{"formula": "Li₃TeI", "sg": "R3m", "xc": "GGA-PBE", "density [g/cc]": 3.31, "energy above the lowest-energy combination of other phases [meV per atom]": 28, "cohesion energy [eV atom⁻¹]": 2.81}
{"formula": "CaNi3P6", "sg": "Pmma", "xc": "r²SCAN", "formation enthalpy [eV atom⁻¹]": -0.50}
{"formula": "WTiC", "sg": "I4̄m2", "xc": "LDA", "mean atomic volume [Å3/atom]": 12.4}
{"formula": "CsNd₂CuSe₄", "sg": "Cmcm", "xc": "r²SCAN", "density [g/cc]": 5.68, "energy above the lowest-energy combination of other phases [meV per atom]": -19}
{"formula": "AgAuSe₃", "sg": "P2₁/m", "xc": "r2SCAN+rVV10", "formation enthalpy [eV atom⁻¹]": 0.01}
{"formula": "rock-salt cesium iodide(110) slab", "case": "8.1 Å film", "xc": "PBE+D3(BJ)", "surface electron affinity [eV]": 1.68, "experiment": "CsI (Pm-3m): surface electron affinity = 0.1 eV"}
{"formula": "zirconium molybdate", "sg": "C2/m", "xc": "r2SCAN+rVV10", "mean atomic volume [Å3/atom]": 14.3, "experiment": "ZrMo2O8 (C2/c): volume = 13.00 Å³/atom (diffraction)"}
{"formula": "ScMn₂", "sg": "Cmcm", "xc": "r²SCAN", "calculated energy band gap [eV]": 0.00}